Compound & Space group & System & Functional & Remark & Calculated E$_{gap}$ [eV] & lab value \\
\hline
RbSmGaH7 & P-1 & - & r2SCAN & 4f levels left out & 1.8 & - \\
Mg1 O2 Zn1 & P$\bar{4}$m2, #115 & [001] axis strained uniaxially by +2% & HSE06 & - & 3.7 & Mg1 O2 Zn1 (alloy, P63mc): band gap 4.5 eV (film) \\
Cd2HgS3 & Cc & - & MN15-L & - & 1.2 & - \\
Ca1 F4 La2 S2 & I4/mmm, #139 & - & HSE06 & - & 2.7 & - \\
Se1 Te3 Zr2 & Pm, #6 & - & LDA & - & 0.0 & - \\
Ga1 S1 & R$\bar{3}$m, #166 & - & N12-SX & - & 2.6 & Ga1 S1 (3-layer polytype, R-3m): band gap 2.55 eV (film, room-temperature photoluminescence) \\
Ca4 Cl1 I1 N2 & P$\bar{6}$m2, #187 & [11$\bar{2}$0] axis strained uniaxially by -3% & LDA & - & 2.0 & - \\
β-Mg$_2$Si & - & biaxial ε$_∥$ = +1%, (110) plane & WC & doubtful: the gap is so narrow that the bands may be crossed or inverted & 0.1 & unstrained Mg2Si (Fm-3m): band gap 0.78 eV (0 K) \\
HfPd9Sb2 & P4/mmm & - & r2SCAN & - & 0.0 & - \\
La1 Rb1 S2 & R$\bar{3}$m, #166 & constrained to the RbLaSe$_2$ lattice & M11 & - & 8.0 & La1 Rb1 S2 (R-3m): band gap 3.84 eV (doped, band edge in photoluminescence excitation) \\
Fe3 Ni2 Pt1 & P3m1, #156 & - & LDA & - & 0.0 & - \\
Ca2 Cu1 O3 & Immm, #71 & under 15 GPa pressure & HSE06 & - & 0.0 & Ca2 Cu1 O3 (Immm) at ambient pressure: band gap 1.7 eV (electron spectroscopy) \\
Al3 As3 Ga3 P2 Sb1 & Cm, #8 & - & rSCAN & - & 1.4 & - \\
Al2SbP & R3m & - & r2SCAN & - & 0.9 & - \\
Ca1 Ga2 Po4 & I422, #97 & - & r2SCAN & - & 0.0 & - \\
Ag1 Br5 Mg1 Na2 & Cmc2$_1$, #36 & - & r2SCAN+rVV10 & - & 3.1 & - \\